{"compound": "V₃C", "space_group": "Pmmn", "method": "r²SCAN", "colour CIELAB (L*)": 80, "colour CIELAB (a*)": 0.00, "colour CIELAB (b*)": 2, "colour CIELAB (C*)": 2}
{"compound": "Rh₂Sb", "space_group": "Pnma", "method": "r²SCAN", "superconducting temperature at other mu star (0.10) [K]": 0.26, "superconducting temperature at other mu star (0.16) [K]": 0.00}
{"compound": "Sr₃Al₂HfO₈", "space_group": "P-3m1", "method": "r²SCAN", "electron mass (in the ab plane) [m_e]": 0.45, "electron mass (along c) [m_e]": 0.54}
{"compound": "hexagonal perovskite RbNiCl₃(11-20)", "system": "outermost layer Cl, subsurface RbNiCl, from the bulk band edges", "method": "HSE", "surface ionization energy [eV]": 7.81}
{"compound": "Sc₂RuGaC", "space_group": "P4/mmm", "method": "r²SCAN", "quadrupole coupling size (Ru) [MHz]": 236, "highest NQR line (Ru) [MHz]": 70.9, "field gradient Vzz (Ga) [×10²¹ V/m²]": -5.83, "field gradient's asymmetry (Ga)": 0.00, "quadrupole coupling size (Ga) [MHz]": 24.1, "highest NQR line (Ga) [MHz]": 12.1}
{"compound": "Hf3Zr", "space_group": "P63/mmc", "method": "r²SCAN", "formation energy [eV/atom]": 0.01}
{"compound": "Mg(VO)2(PO4)2", "space_group": "P21/c", "method": "HSE", "electronic permittivity": 3.37, "refractive index": 1.84, "birefringence": 0.181, "reflectance below the gap": 0.087, "electronic polarisability [Å³ per formula unit]": 18.0}
{"compound": "Ba₂NiPt₄Sn₃", "space_group": "P-4m2", "method": "r²SCAN", "log moment slope with log volume": 1.45, "hydrostatic bulk modulus [GPa]": 89.8}
{"compound": "Sc5TiAs6", "space_group": "C2/m", "method": "r²SCAN", "elastic constant (C44) [GPa]": 78.0, "elastic constant (C55) [GPa]": 77.4, "elastic constant (C66) [GPa]": 64.0, "elastic constant (C15) [GPa]": -19.0, "elastic constant (C25) [GPa]": 19.4, "elastic constant (C35) [GPa]": 0.0}
{"compound": "CsRbLi2I4", "space_group": "Imm2", "system": "-1% biaxial strain in the (100) plane", "method": "r²SCAN", "lowest optical phonon at the zone centre (negative if imaginary) [cm⁻¹]": 11.75, "mean electronic relative permittivity": 2.941, "long-wavelength refractive index (mean over directions)": 1.715}
{"compound": "Na2VO(P2O7)", "space_group": "P21/c", "method": "r2SCAN+U shifted to the HSE06 gap", "onset of direct absorption at 1 per μm [eV]": 5.48, "calculated onset above band gap [eV]": 1.43, "onset of direct absorption at 10 per μm [eV]": 5.72, "direct absorption at 589 nm [per μm]": 0.00, "efficiency of an ideal solar cell 0.5 μm thick by direct absorption [%]": 0.0}
{"compound": "ZrRhGa", "space_group": "Pnma", "method": "r²SCAN", "field gradient Vzz (Zr) [×10²¹ V/m²]": -4.41, "field gradient's asymmetry (Zr)": 0.47, "quadrupole coupling size (Zr) [MHz]": 18.8, "highest NQR line (Zr) [MHz]": 5.41, "field gradient Vzz (Rh) [×10²¹ V/m²]": -5.25, "field gradient's asymmetry (Rh)": 0.88}
{"compound": "Sr₂PdZn", "space_group": "R3m", "method": "r2SCAN+rVV10", "calculated band gap [eV]": 0.00}
{"compound": "Cs₂RbPuBr₆", "space_group": "P2₁/c", "method": "r2SCAN+U", "site moments (Pu) [μB]": 4.81}
{"compound": "Sc₃RhPdPtGa₃", "space_group": "P-6", "method": "r²SCAN", "field gradient Vzz (Sc) [×10²¹ V/m²]": -1.09, "field gradient's asymmetry (Sc)": 0.94, "quadrupole coupling size (Sc) [MHz]": 5.81, "highest NQR line (Sc) [MHz]": 1.13, "field gradient Vzz (Rh) [×10²¹ V/m²]": 8.22, "field gradient's asymmetry (Rh)": 0.00}
{"compound": "HfTiCu", "space_group": "P4/mmm", "method": "GGA-PBEsol", "formation energy [eV/atom]": -0.12}
{"compound": "MnPt2Cu", "space_group": "I4/mmm", "method": "r²SCAN", "magnetic moment [μB/atom]": 0.00}
{"compound": "CuAl", "space_group": "P6/mmm", "method": "r²SCAN", "plasma frequency [eV]": 6.38, "rms Fermi velocity [×10⁵ m/s]": 9.10, "resistivity times mean free path [×10⁻¹⁶ Ω m²]": 11.6, "lowest plasma frequency [eV]": 5.76, "highest plasma frequency [eV]": 7.47, "resistivity times mean free path along best axis [×10⁻¹⁶ Ω m²]": 9.13}
{"compound": "Ca₂MgF₆", "space_group": "P4₂/mnm", "method": "HSE", "calculated band gap [eV]": 9.04}
{"compound": "BaCaAg₂P₂", "space_group": "P-3m1", "method": "HSE06 + spin-orbit coupling", "undoped Seebeck coefficient (a, 300 K) [μV/K]": 577, "undoped Seebeck coefficient (a, 600 K) [μV/K]": 284, "undoped Seebeck coefficient (a, 900 K) [μV/K]": 189, "undoped Seebeck coefficient (c, 300 K) [μV/K]": -115, "undoped Seebeck coefficient (c, 600 K) [μV/K]": -38, "undoped Seebeck coefficient (c, 900 K) [μV/K]": -25}
{"compound": "Dy₃GaTe₂", "space_group": "C2/m", "method": "r²SCAN", "density [g/cm³]": 7.96, "energy above competing phases [meV/atom]": 13, "states at Fermi level [per eV per atom]": 0.22}
{"compound": "Ge2SeS", "space_group": "R3m", "method": "r2SCAN+rVV10", "formation energy [eV/atom]": -0.19}
{"compound": "RbNaAsH", "space_group": "P3m1", "method": "r2SCAN + spin-orbit coupling", "r2SCAN gap with the coupling [eV]": 1.18}
{"compound": "P-3m1 Ag₂F(01-11) on I-4 ZnIn₂Te₄(001), coincidence cell 2", "method": "r2SCAN+rVV10", "shortest distance across [Å]": 2.11, "interface dipole [eV]": 0.0954}
{"compound": "Mn2Co3Si8", "space_group": "P4/mmm", "method": "r²SCAN", "bulk modulus [GPa]": 216}
{"compound": "RhTeBr", "space_group": "P3m1", "method": "rev-vdW-DF2", "bulk modulus [GPa]": 33}
{"compound": "V2O5", "space_group": "C2/m", "method": "r2SCAN+rVV10", "formation energy [eV/atom]": -2.49, "experimental value": "V2O5 (Pmmn): formation enthalpy = -1550 kJ/mol (298 K, Kubaschewski thermochemical tables)"}
{"compound": "CaHAt2", "space_group": "P-1", "method": "HSE", "calculated band gap [eV]": 4.41}
{"compound": "Bi2Cu2O2SeS", "space_group": "P4mm", "system": "Bi and Cu on each other's sites, charge: 0", "method": "r²SCAN", "energy to exchange two nearby atoms [eV]": 2.92}
{"compound": "Ca/O-terminated diamond(111) Schottky junction", "method": "r2SCAN with HSE06 band edges", "remark": "this method failed its lab check", "electron barrier [eV]": 4.19, "hole barrier [eV]": 1.10}
{"compound": "Sc₂InAlN₄", "space_group": "Cmmm", "method": "r²SCAN", "bulk modulus [GPa]": 214}
{"compound": "10H-SiC", "space_group": "P3m1", "system": "at p = 8 GPa", "method": "r²SCAN", "static dielectric constant": 9.8, "experimental value": "SiC (hexagonal, P63mc) at ambient pressure: static permittivity = 10.3"}